Simulation summary

With r2SCAN meta-GGA, we obtain for GaBPSb [#156] (pressurized to 3 GPa) a volume per atom of 18.7 Å^3/atom.
Calculations on ZnBe₃ReN₅ [#9] with r2SCAN+rVV10 yield a volumetric mass density of 6.27 g/cc, an E_hull (compound itself excluded from the hull) of 30 meV per atom and a crystal binding energy relative to isolated atoms of 5.20 eV/atom.
Calculations on a nanosheet of HfSnS₃Se [#8] (2L) with PBE+D3(BJ) yield a cleaving energy of 0.36 J m-2.
Calculations on K₄HgP₂ [#166] with HSE06 hybrid DFT yield a calculated E_g (direct) of 1.78 eV.
With r2SCAN meta-GGA, we obtain for Sr₆HgRe₁₂O₄₈ [#16] a volumetric mass density of 4.66 g/cc, an E_hull (compound itself excluded from the hull) of 3 meV per atom and a crystal binding energy relative to isolated atoms of 5.72 eV/atom.
Calculations on AlAsS₄ [#82] with r2SCAN meta-GGA yield an electron DOS mass of 0.66 m_0, an electron effective mass along the lightest direction (r2SCAN) of 0.54 m_0, a m*_e along the heaviest axis of 0.78 m_0, an energy of the next band above the CBM at the same k-point, relative to the CBM of 1.93 eV, a density of states effective mass of holes m_dh of 5.13 m_0 and a hole effective mass in the lightest direction of 1.60 m_0.
With r2SCAN+rVV10, we obtain for Pt₂AgAu [#166] an E_hull (compound itself excluded from the hull) of 20 meV per atom and a density of states at the Fermi level of 0.41 per eV per atom.
With DFT (PBEsol), we obtain for CdMgTe2 [R3m] a volume per atom of 33.8 Å^3/atom.
With HSE06 hybrid DFT, we obtain for TlBiS₂ [#194] a calculated VBM–CBM gap of 1.04 eV. In the lab, TlBiS2 (R-3m) shows a band gap of 0.4 eV.
Calculations on CsBaYCl₆ [#174] with r2SCANh yield a volume per atom of 27.7 Å^3/atom.
With DFT (PBE), we obtain for Cu₂BeZn [#123] a volume per atom of 11.4 Å^3/atom.
With anisotropic Eliashberg theory in r2SCAN, we obtain for ScGe2 [Cmcm] a superconducting transition temperature from anisotropic Eliashberg theory with the r2SCAN functional of 1.3 K. In the lab, ScGe2 (Cmcm) shows a superconducting temperature of 1.3 K.